Calculated properties

r²SCAN+rVV10 shifted to the HSE06 gap run on C16H20FNO2 (P1, No. 1) finished: refractive index extrapolated to infinite wavelength = 1.67, ion-clamped dielectric constant = 2.79, RI at 589 nm = 1.69, zero-frequency electronic birefringence Δn(0) = 0.160, Δn at 589 nm = 0.176, V-number = 38
DFT-r2SCAN run on Ce4NS3Cl3 (Cmc21) finished: ΔE to next VB (same spin) = 0.00 eV, splitting between the highest spin-up and highest spin-down valence states = 0.05 eV
DFT-HSE06 run on double perovskite Cs2NaBiCl6 finished: computed E_g^dir = 4.87 eV, computed band gap with SOC = 3.72 eV, computed smallest direct gap including spin–orbit coupling (SOC) = 4.04 eV [experimental value: optical gap = 3.42 eV (UV-vis absorption)]
r²SCAN+rVV10 run on Lu2S2BrCl (Pmm2, No. 25) finished: conduction-band effective mass along a = 0.41 m_0, electron effective mass along the c axis = 0.88 m_0, effective electron mass in the b direction = 1.4 m_0
PET-OMAD-S (machine-learned potential) run on Na3TaSe3S (Cm, No. 8) finished: ΔE_f = -0.94 eV/atom
r²SCAN+rVV10 with HSE06 band edges run on P3121 Se(10-10) on Fm-3m Xe(111) finished: valence-band offset (Se minus Xe) = 2.62 eV, conduction-band offset (Se minus Xe) = -2.77 eV
DFT-r2SCAN run on Ba3Rh4Ge4 (I-43m, No. 217) finished: DOS at E_F = 0.47 per eV per atom
DFT-PBEsol run on CrO3 (Pm-3m, No. 221) (remark: not the ground state) finished: volumetric mass density = 5.212 g/cm^3, mean nearest-neighbor separation = 2.242 Å, a = 3.170 Å, average distance from the O site to its 12 nearest neighbors = 2.242 Å [experimental value: CrO3 (Ama2): density = 2.8 g/cm³]